Boltzmann equation in the hybrid HSE06 predicts that chalcopyrite GaCuTe$_{2}$ has a wave-like tunneling fraction of κ$_{L}$ at room temperature from the Boltzmann transport equation with HSE06 of 1.30 %, a ratio of largest to smallest principal lattice thermal conductivity at room temperature from the phonon Boltzmann equation at the HSE06 level of 1.05, a smallest principal value of the lattice thermal conductivity tensor at room temperature (HSE06) of 9.80 W/(m·K), a mode-averaged relative phonon linewidth ⟨Γ/ω⟩ (HSE06 + BTE, 300 K) of 1.06 % and an orientationally averaged κ$_{ph}$ at room temperature from the BTE with HSE06 force constants of 9.93 W/(m·K). As measured, it has a thermal conductivity of 7.4 W/(m K) (300 K). Boltzmann equation in the hybrid HSE06 predicts that MgS [P6$_{3}$/mmc] has a wave-like tunneling fraction of κ$_{L}$ at room temperature from the Boltzmann transport equation with HSE06 of 1.05 %, a ratio of largest to smallest principal lattice thermal conductivity at room temperature from the phonon Boltzmann equation at the HSE06 level of 1.85, a smallest principal value of the HSE06 BTE lattice thermal conductivity tensor at room temperature of 13.05 W/(m·K), a mode-averaged relative phonon linewidth ⟨Γ/ω⟩ (HSE06 + BTE, 300 K) of 1.91 % and an orientation-averaged phonon thermal conductivity at room temperature calculated with the HSE06 hybrid functional of 16.8 W/(m·K).